compound; space group; case; method; K0 [GPa]; observed
cotunnite SrF2; -; -; r²SCAN; 74; bulk modulus 74 GPa (powder, diamond-anvil X-ray diffraction)
Ni4La2Ge3Si; P-4m2; -; r²SCAN; 123; -
MgAg2Te2; P-3m1; -; r2SCAN+rVV10; 56; -
Pt5Rh7; C2/m; -; r²SCAN; 279; -
Au2Pd5Mg; I4/mmm; -; r²SCAN; 161; -
YSc3Fe; Pm-3m; -; r²SCAN; 54; -
Pt4GaSn; P4/mmm; -; r²SCAN; 176; -
WAs2; I4/mcm; -; GGA-PBEsol; 175; -
TiY4Si2O9F6; Cmcm; -; r²SCAN; 138; -
CrMo3; Fm-3m; at 5 GPa; GGA-PBEsol; 296; -
Zr5Al2Sn; I4/mcm; -; r²SCAN; 105; -
In2AuSc3; P4/mmm; -; GGA-PBEsol; 84; -
Rh9RuTi2; P4/mmm; -; r²SCAN; 266; -
MgSeO4; Pnma; -; r²SCAN; 66; -
Ca2PI; R-3m; -; r2SCAN+rVV10; 38; -
Fe20Mg3B6; Fm-3m; -; r²SCAN; 178; -